Simulation summary

At the r2SCAN with the coupling to phonons level, tetragonal YC2 in I4/mmm shows an electronic specific heat coefficient γ calculated with r2SCAN of 2.74 mJ/(mol K²). Experimentally, it has a Sommerfeld coefficient of 2.79 mJ/(mol K²) (by heat capacity).